Within DFT-r2SCAN, HfTiPd2W2 (space group Imm2) (+0.75% uniaxial strain along [010]) is found to have a lattice constant a of 5.043 Å, a lattice constant b of 5.244 Å, a lattice constant c of 7.752 Å, a density of 13.07 g/cm³, a mean distance to the nearest neighbour of 2.688 Å and a shortest distance from Hf to its first shell of neighbours of 3.016 Å.

Within DFT-r2SCAN, a Pb-on-Bi substitution (Pb_{Bi}) in trigonal BiGeLiTe3 (space group P3m1) (substituted fraction x = 1/4) is found to have a lattice constant a of 4.309 Å, a lattice constant c of 10.72 Å, a mean distance from the doped site to its 6 nearest neighbours of 3.196 Å and a change in volume per atom of -1.137 %.

Within AM05, Nb2AlC MAX phase (space group P63/mmc) is found to have a lattice constant a of 3.083 Å and a lattice constant c of 13.869 Å. In the lab, Nb2AlC (P63/mmc) shows a = 3.1, c = 13.8 Å (MAX phase).

NaCl-type ytterbium telluride was studied in MS2, where its lattice constant a equals 6.180 Å. Measurements on it find a = 6.353 Å (NaCl type).

Within DFT-r2SCAN, P substituting for Se (site 1 of 2) in MgScSe2 (space group R3m) (1 in 14) is found to have a lattice constant a of 3.775 Å, a lattice constant c of 19.98 Å, a mean distance from the doped site to its 6 nearest neighbours of 2.629 Å and a change in volume per atom of -0.177 %.

Within DFT-r2SCAN, orthorhombic Al2GaN3 (space group Imm2) ((001) biaxial strain, ε = +1%) is found to have a lattice constant a of 3.153 Å, a lattice constant b of 9.458 Å, a lattice constant c of 4.361 Å, a density of 4.232 g/cm³, a mean distance to the nearest neighbour of 1.902 Å and a shortest distance from N to its first shell of neighbours of 1.890 Å.

SbPS (space group P1) was studied in r2SCAN+D3(BJ), where its lattice constant a equals 4.490 Å, its lattice constant b equals 5.948 Å, its lattice constant c equals 6.770 Å, its density equals 3.901 g/cm³, its mean distance to the nearest neighbour equals 2.255 Å and its mean distance from Sb to its 2 nearest neighbours equals 2.528 Å.

rhombohedral F6GaTl (space group R-3) ((0001) biaxial strain, ε = -1.5%) was studied in DFT-HSE06, where its lattice constant a equals 5.230 Å, its lattice constant c equals 14.21 Å, its density equals 5.745 g/cm³, its mean distance to the nearest neighbour equals 1.931 Å, its shortest distance from Tl to its first shell of neighbours equals 2.164 Å and its longest distance from Tl to its first shell of neighbours equals 2.164 Å.

monoclinic Na3TaF8 (sodium octafluorotantalate) (space group C2/c) ((100) biaxial strain, ε = -1%) was studied in DFT-r2SCAN, where its lattice constant a equals 11.49 Å, its lattice constant b equals 5.262 Å, its lattice constant c equals 10.95 Å, its density equals 4.662 g/cm³, its mean distance to the nearest neighbour equals 2.065 Å and its shortest distance from F to its first shell of neighbours equals 1.986 Å. When Na3TaF8 (C2/c) is measured, a = 11.52, b = 5.38, c = 11.21 Å (X-ray diffraction, on the paper's own axes).

Tl2AsBi (space group I-42d) (+1.2% biaxial strain in the (110) plane) was studied in DFT-r2SCAN, where its lattice constant a equals 6.615 Å, its lattice constant c equals 13.21 Å, its density equals 7.959 g/cm³, its mean distance to the nearest neighbour equals 2.805 Å, its shortest distance from Bi to its first shell of neighbours equals 2.977 Å and its longest distance from Bi to its first shell of neighbours equals 2.996 Å.

orthorhombic Cu2HfRb2S4 (space group C222) was studied in DFT-HSE06, where its lattice constant a equals 5.768 Å, its lattice constant b equals 13.51 Å, its lattice constant c equals 5.766 Å, its density equals 4.470 g/cm³, its mean distance to the nearest neighbour equals 2.642 Å and its shortest distance from Hf to its first shell of neighbours equals 2.379 Å.

Within DFT-HSE06, SrB2PtO6 (space group R-3) (-2.4% biaxial strain in the (0001) plane) is found to have a lattice constant a of 4.739 Å, a lattice constant c of 17.43 Å, a density of 5.882 g/cm³, a mean distance to the nearest neighbour of 1.543 Å, a shortest distance from Pt to its first shell of neighbours of 1.989 Å and a longest distance from Pt to its first shell of neighbours of 1.989 Å.